1. Pt7ZnGe2Bi2 [I4/mmm]: r²SCAN calculated band gap 0.00 eV
2. La2PtO2 [I4/mmm]: r²SCAN calculated band gap 1.38 eV
3. Ca$_{4}$Cu$_{2}$Ga$_{3}$ [C2/m]: r²SCAN calculated band gap 0.00 eV
4. Sr5O3 [I4/mmm]: r²SCAN calculated band gap 0.00 eV
5. Rh$_{4}$CuZnGa$_{2}$ [P4/mmm], P4/mmm order with 67% unlike pairs: PBEsol calculated band gap 0.00 eV
6. KCr$_{2}$F$_{12}$ [P$\bar{1}$]: HSE06 calculated band gap 0.00 eV
7. Sc(Se$_{2}$O$_{6}$)(SeO$_{3}$) [Cc]: HSE06 calculated band gap 0.00 eV
8. NpSn3 [Pm-3m], +4.5% biaxial strain in the (001) plane: HSE06 calculated band gap 0.00 eV; vs measured: unstrained NpSn3 (Pm-3m): band gap = 0 eV (a metal, no gap)